Simulation summary

HSE predicts that Ba2AlF7 (C2/c) has an optical permittivity ε_opt of 2.15, a refractive index (RI) of 1.47, an optical anisotropy Δn of 0.012, a normal-incidence reflectance below the band gap of 0.036 and an electronic polarizability volume of 10.6 Å³ per formula unit.
r²SCAN predicts that ScZrFeRu (F-43m) has a bulk modulus under hydrostatic loading of 154 GPa.
r²SCAN predicts that EuOsSi (P4/nmm) has a density of states at the Fermi energy including spin-orbit interaction of 0.87 per eV per atom.
r²SCAN with HSE06 band edges predicts that Te vacancy in Cu2ZnSiTeS3 (Cm) (in the growth that favours it most) (remark: further charges may be stable) has an E_form (EF at midgap) of 2.04 eV.
optB88-vdW predicts that zinc-blende GaN (F-43m) (remark: without LO-TO splitting) has a highest optical phonon frequency at Γ of 523 1/cm. As measured, it has a highest zone-centre phonon of 552 cm⁻¹.
r²SCAN gives melt-quenched amorphous Ti0.28W0.28Co0.27N0.17 (remark: a learned potential made the glass) a density of 10.698 g/cm3 and a ΔEf of -0.291 eV/atom.
r²SCAN+rVV10 gives PrDyYb2S6 (P21/m) an avg. Bader charge (Pr) of 1.96 e, an avg. Bader charge (Dy) of 1.96 e, an avg. Bader charge (Yb) of 1.86 e and an avg. Bader charge (S) of -1.27 e.
r²SCAN predicts that GdY3Ag4 (P4/mmm) has an EFG tensor eigenvalue Vzz for Gd of -2.64 ×10²¹ V/m², an EFG asymmetry parameter η at the Gd site of 0.00, a modulus of the gadolinium nuclear quadrupole coupling e²Qq/h of 81.1 MHz and a highest Gd NQR frequency of 40.6 MHz.